Simulation summary

With r2SCAN, we obtain for LiCuPtO₄ (Imma, orthorhombic) a NN Cu–O separation of 1.99 Å, a NN Li–O separation of 2.00 Å and a NN Pt–O separation of 2.01 Å.

Calculations on Ag₃CuRh₂O₆ (C2/m, monoclinic) with r2SCAN yield a shear modulus of 38.0 GPa, an elastic modulus of 105 GPa, a lateral contraction ratio ν of 0.39, a ρ of 7.68 g cm⁻³, a hydrostatic bulk modulus of 151 GPa and a universal anisotropy index A^U of 4.2.

With HSE06, we obtain for H in an interstitial position (Hᵢ) in amorphous TiO₂ (⟨…⟩ over sites) (remark: this method failed its lab check; a learned potential made the glass; the carrier often lies away from the defect) an E(0/+) - E_VBM of 3.57 eV and an E_CBM - E(0/+) of 0.67 eV.

With r2SCAN, we obtain for LaRu2B6 (Immm) a ρλ along the worst axis of 21.9 ×10⁻¹⁶ Ω m².

With r2SCAN-L, we obtain for BaAl4Se7 (Pc) an a-axis lattice constant of 7.674 Å, a b-axis lattice constant of 6.565 Å, a c lattice constant of 14.798 Å and a β of 121.10 °.

Calculations on CrNiAs₂ (Pnnm, orthorhombic) with r2SCAN yield a largest atomic magnetic moment of 2.74 μB, a net magnetization of 0.00 T, a magnitude of the spin polarisation of the Fermi-level density of states of 0.00 % and an energy gain of the FM state over the most stable alternative spin configuration of -11 meV per magnetic atom.

Calculations on Zr₃NiIrPdAl₃ (P-6, hexagonal) with r2SCAN yield a V/N of 17.0 Å^3/atom.

With r2SCAN, we obtain for the crystalline W₃Ni–amorphous ZrO₂ interface (remark: a learned potential made the glass) a separated-electrode WF of 4.698 eV and a work of separation with slabs frozen at the interface geometry of 3.140 J m-2.

With r2SCAN+rVV10, we obtain for CsCaTbCl6 (P312) a NN Tb–Cl separation of 2.65 Å, a NN Ca–Cl separation of 2.73 Å and a NN Cs–Cl separation of 3.44 Å.

Calculations on Na3AlB4O9 (P21/m) with r2SCAN yield a m_h* (∥ b) of 2.2 m_0 and a m_h* along a of 28 m_0.

With r2SCAN with HSE06 band edges, we obtain for Mn replacing In (Mn_In) in InPS₄ (I-4, tetragonal) a photoluminescence linewidth at 300 K for recombination of a conduction-band electron with the defect in charge state 0 of 0.41 eV.

With an optimally tuned hybrid with spin-orbit coupling, we obtain for CsCuZrS₃ (Cmcm, orthorhombic) (structure relaxed at the r²SCAN level) a calculated energy band gap of 1.85 eV. In experiments on it, the band gap is 1.42 eV (diffuse reflectance).

Calculations on Ni₉AlGe₂ (P4/mmm, tetragonal) with r2SCAN yield a bulk modulus B_0 of 210 GPa.

With r2SCAN+rVV10, we obtain for monolayer MoTeSe stacked on monolayer MoSeTe a binding energy E_b of 17.64 meV/Å^2, a d_interlayer of 3.70 Å and an interface dipole (ID) of 0.136 eV.

Calculations on N replacing O (N_O) in Li₈Nb₂O₉ (P-1, triclinic) (Wyckoff position 2i (0.1, 0.38, 0.66)) with r2SCAN with HSE06 band edges (remark: further charges may be stable) yield a zero-phonon energy for electron capture at a centre of charge 0 of 2.94 eV, a Franck–Condon relaxation energy on electron trapping by the 0 charge state of 1.30 eV, a mean phonon energy of the q → q − 1 electron-capture transition with q = 0 of 67 meV, a Huang–Rhys factor (lower bound) for electron capture in the 0 charge state of 19.4, a classical NMP barrier (e⁻ capture, initial charge state 0) of 0.52 eV and an emission peak energy for radiative electron capture in charge state 0 of 1.64 eV.

With MEAM (force field), we obtain for Co2Fe3 (C2/m) (-2.4% biaxial strain in the (001) plane) a lowest zone-center optical phonon frequency (negative if imaginary) of 106.2 1/cm.